Within r²SCAN+U with independent particles and r²SCAN+U's gap, where absorption reaches 1 per μm, RuCrCa2O6 in P21/c (remark: by direct transitions alone, 0.18 eV above the indirect gap) is found to have a photon energy at which absorption reaches 1 per μm of 1.07 eV.
C15H18N4 in P-1 was studied in r²SCAN+rVV10, where its volume equals 8.5 Å³ per atom.
Within r²SCAN+rVV10, YPu3Te4 in Cmmm is found to have a plasma frequency of 2.56 eV, a rms Fermi velocity of 3.04 ×10⁵ m/s, a resistivity times mean free path of 26.3 ×10⁻¹⁶ Ω m², a lowest plasma frequency of 2.29 eV, a highest plasma frequency of 2.74 eV and a resistivity times mean free path along best axis of 23.0 ×10⁻¹⁶ Ω m².
When NaPN2 (I-42d) is measured, the volume is 10.78 Å³/atom (diffraction). Within PBEsol, chalcopyrite-type NaPN$_{2}$ is found to have a volume of 10.8 Å³ per atom.
B$_{4}$N$_{2}$PAs in R3m was studied in HSE06, where its calculated smallest direct gap equals 1.616 eV.
ScCuAu$_{4}$Zn$_{2}$ intermetallic in R$\bar{3}$m was studied in r2SCAN, where its unscreened plasma energy of free electrons equals 5.76 eV, its least unscreened plasma energy over polarisations equals 4.35 eV, its lowest plasmon equals 11.53 eV, its plasmonic quality −ε1/ε2 at 633 nm equals 0.71, its sunlight absorbed by an opaque piece equals 30 % and its daylight through a 10 nm film equals 29 %.
Within r²SCAN+rVV10, TiSi(210) [Pnma] on top of Ba$_{2}$HfS$_{4}$(001) [I4/mmm] is found to have a shortest distance across of 2.49 Å and an interface dipole of 1.32 eV.
FeCoPd6 in P4/mmm (at 7.5 GPa) was studied in r2SCAN, where its net magnetic moment equals 0.95 μB per atom.
N$_{\mathrm{O}}$–Sb$_{\mathrm{Sn}}$ in tetragonal rutile tin(IV) oxide was studied in r2SCAN, where its metastable transition level above valence band (+5/+4) equals -0.30 eV and its metastable transition level above valence band (+4/+3) equals -0.77 eV.
Within LDA, LiZrPd2 in P63/mmc is found to have a volume of 15.8 Å³ per atom.
Within r²SCAN+rVV10, CaLaCuSe$_{3}$ (calcium lanthanum copper selenide) in Cmcm is found to have an electron density of states mass of 1.1 m_e, an effective density of conduction states at 300 K of 2.9e+19 per cm³, a distance to the next conduction band of 0.20 eV, a hole mass of 1.6 m_e, a hole density of states mass of 2.2 m_e and an effective density of valence states at 300 K of 8.4e+19 per cm³.
Within r²SCAN+rVV10, CeRb2I6 in P21/c is found to have a nearest neighbours (Ce–I) of 3.01 Å and a nearest neighbours (Rb–I) of 3.65 Å.
Within r²SCAN+rVV10, Cs$_{2}$Be$_{2}$AsP in Cm is found to have a mean electron effective mass of 0.79 electron masses.
Within r2SCAN, a (100)-oriented surface of Tl$_{2}$ZnF$_{4}$ (thallium zinc fluoride) in I4/mmm (6.2 Å thick film) is found to have a surface energy of 0.39 J/m².
Within r2SCAN, FeGaAl intermetallic in I4mm is found to have a volume of 12.9 Å³ per atom.
PdAuZn$_{2}$ intermetallic in P4/mmm was studied in r2SCAN, where its mean Bader basin volume (Pd) equals 17.0 Å³, its mean Bader basin volume (Au) equals 19.4 Å³ and its mean Bader basin volume (Zn) equals 11.3 Å³.
Ba$_{8}$P$_{5}$I in I$\bar{4}$ was studied in HSE06, where its calculated band gap equals 1.77 eV.
Within r2SCAN, Y$_{6}$P$_{3}$Se$_{2}$S in C2/m is found to have a mean Bader charge (Y) of 1.79 e, a mean Bader charge (P) of -2.05 e, a mean Bader charge (Se) of -1.51 e and a mean Bader charge (S) of -1.58 e.
Experiment gives unstrained Ag3PO4 (P-43n) a volume of 13.68 Å³/atom (diffraction). body-centered cubic trisilver phosphate (-1.6% [001] uniaxial strain) was studied in MACE-MPA-0 (machine-learned potential), where its volume equals 14.3 Å³ per atom.
potassium nitrite in Cm was studied in HSE06, where its calculated band gap equals 4.52 eV.
Within HISS, MgRuSn intermetallic in Pmmm is found to have a lowest optical phonon at the zone centre (negative if imaginary) of 131.6 cm⁻¹.
Within r2SCAN, Sc2Ir3Zn in P-3m1 is found to have an elastic constant (C11) of 307 GPa, an elastic constant (C12) of 137 GPa, an elastic constant (C13) of 127 GPa, an elastic constant (C33) of 314 GPa, an elastic constant (C44) of 70.0 GPa and an elastic constant (C14) of -15.9 GPa.
LaAu$_{4}$ intermetallic in I4/mmm was studied in r2SCAN, where its colour CIELAB (L*) equals 82, its colour CIELAB (a*) equals 2, its colour CIELAB (b*) equals 19 and its colour CIELAB (C*) equals 20.
Within r²SCAN+rVV10 with HSE06 band edges, WN(10$\bar{1}$2) [P$\bar{6}$m2] on CaMg$_{2}$Sb$_{2}$(0001) [P$\bar{3}$m1] (remark: this method failed a lab check: a barrier's change between two metals on one substrate) is found to have an electron barrier of 0.17 eV and a hole barrier of 1.00 eV.